First-principles data

## Be$_{2}$SnGeP$_{4}$ [I-4], $\mathrm{V_{P}}$ center
DD-RSH-CAM results
transition level above valence band (+1/0): 0.67 eV
transition level below conduction band (+1/0): 1.02 eV
transition level above valence band (0/-1): 1.15 eV
transition level below conduction band (0/-1): 0.54 eV

## TaFe$_{3}$ [Pm-3m]
r2SCAN meta-GGA results
magnetic moment: 1.2 μB/atom

## calcio-olivine (Ca$_{2}$SiO$_{4}$)
r2SCAN meta-GGA results
volume at 300 K: 13.87 Å³/atom
density at 300 K: 2.95 g/cm³
static bulk modulus: 97 GPa
experiment: volume 14.02 Å³/atom (diffraction), density 2.96 g/cm³ (γ, powder, X-ray diffraction); Ca2SiO4 (P21/c): bulk modulus 103 GPa (powder)

## γ-In2Se3 [P61]
r2SCAN+rVV10 and r2SCAN results
mean longitudinal polar phonon: 21 meV

## amorphous As29Te71
r2SCAN+rVV10 results
remark: a learned potential made the glass
harmonic heat capacity (500 K): 0.220 J/(g K)
harmonic heat capacity (600 K): 0.220 J/(g K)

## ThSe$_{2}$Br$_{2}$ [C2/m]
r2SCAN+rVV10 results
shear modulus: 9.4 GPa
Young's modulus: 24.0 GPa
Poisson ratio: 0.28
density: 5.66 g/cm³
hydrostatic bulk modulus: 16.1 GPa
universal anisotropy index: 1.5

## TaWMoSi6 [Fmm2]
r2SCAN meta-GGA results
lattice constant a: 4.568 Å
lattice constant b: 7.912 Å
lattice constant c: 13.70 Å
density: 8.444 g/cm³
mean distance to the nearest neighbour: 2.617 Å

## ZrNiIrSn [F-43m]
r2SCAN meta-GGA results
electrons per atom (filled shells, Sn 5s): 1.3
band centre from the Fermi level (filled shells, Sn 5s): -8.99 eV
electrons per atom (filled shells, Sn 5p): 3.0
band centre from the Fermi level (filled shells, Sn 5p): -4.33 eV

## BaCuBi [P-6m2]
r2SCAN+rVV10 results
colour CIELAB (L*): 72
colour CIELAB (a*): 8
colour CIELAB (b*): 11
colour CIELAB (C*): 13

## InP$_{3}$O$_{9}$ [Cc]
r2SCAN meta-GGA results
strongest Raman line: 1201 cm-1
strongest Raman line percent of area: 13
strongest Raman line efficiency: 24 ×10⁻⁹ per cm per sr
total Raman efficiency: 180 ×10⁻⁹ per cm per sr
mean electronic permittivity: 2.55

## Rb$_{2}$LaBiS$_{4}$ [P2/m]
SevenNet-l3i5 (machine-learned potential) results
bulk modulus: 37 GPa

## CaMgVF6 [P-31c]
r2SCAN+U results
gap slope with pressure: 29.3 meV/GPa
calculated gap slope with log volume: -2.29 eV
calculated least direct gap slope with log volume: -2.31 eV
log moment slope with log volume: 0.01
hydrostatic bulk modulus: 78.2 GPa

## BaLa$_{4}$Ag$_{5}$ [P4/mmm]
r2SCAN meta-GGA results
electrons per atom (filled shells, Ba 5p): 6.0
band centre from the Fermi level (filled shells, Ba 5p): -14.30 eV
electrons per atom (filled shells, La 5d): 2.3
band centre from the Fermi level (filled shells, La 5d): -1.72 eV
electrons per atom (filled shells, La 4f): 0.1
band centre from the Fermi level (filled shells, La 4f): -1.53 eV

## Na$_{2}$MgS$_{2}$ [Ibam]
r2SCANh results
remark: the crystal is unstable
width of the voltage window against Na: 1.22 V

## CoCu$_{2}$ [P-3m1], +1.5% biaxial strain in the (0001) plane
PBEsol+DMFT results
largest lasting moment of a d shell in the paramagnet: 0.949 μB
largest instantaneous moment of a d shell: 1.637 μB
mass enhancement of the quasiparticles: 2.675

## AgZn$_{2}$Al$_{2}$ [R-3m]
r2SCAN meta-GGA results
nearest neighbours (Zn–Al): 2.71 Å
nearest neighbours (Ag–Zn): 2.75 Å

## amorphous C58H42 at 1.477 g/cm³
r2SCAN+rVV10 results
remark: a learned potential made the glass; this method failed its lab check; its conductivities tend to be low
Allen-Feldman thermal conductivity (100 K): 0.281 W/(m K)
Allen-Feldman thermal conductivity (150 K): 0.403 W/(m K)
Allen-Feldman thermal conductivity (200 K): 0.507 W/(m K)
Allen-Feldman thermal conductivity (250 K): 0.595 W/(m K)
Allen-Feldman thermal conductivity (400 K): 0.779 W/(m K)
Allen-Feldman thermal conductivity (500 K): 0.856 W/(m K)

## V$_{3}$Cr$_{5}$ [P4/mmm]
DFT (PBEsol) results
lowest optical phonon at the zone centre (negative if imaginary): 85.04 cm⁻¹

## Li$_{6}$B$_{7}$C$_{5}$ [P-62m]
DFT (PBEsol) results
density: 2.11 g/cm³
energy above competing phases: 72 meV/atom
states at Fermi level: 0.12 per eV per atom

## MoPt$_{5}$Cu$_{4}$ [P4/mmm]
DFT (PBEsol) results
remark: without LO-TO splitting
highest zone-center phonon: 244 cm-1

## BaAl$_{2}$Se$_{4}$ [P4/nbm]
r2SCAN meta-GGA results
r2SCAN gap without the coupling: 3.50 eV

## C$_{4}$H$_{8}$AsOPS$_{2}$ [P-1]
r2SCAN+rVV10 results
distance to the next valence band: 0.12 eV

## KIO4 [I41/a], Ca on K's site, in equilibrium with the phases into which the crystal would decompose
r2SCAN with HSE06 band edges results
remark: further charges may be stable
formation energy with Fermi level in mid gap: 0.00 eV

## Cu2MgO4 [I41/a], interstitial O
r2SCAN with HSE06 band edges results
transition level above valence band (+2/+1): 0.68 eV
transition level below conduction band (+2/+1): 1.44 eV
transition level above valence band (+1/0): 1.01 eV
transition level below conduction band (+1/0): 1.11 eV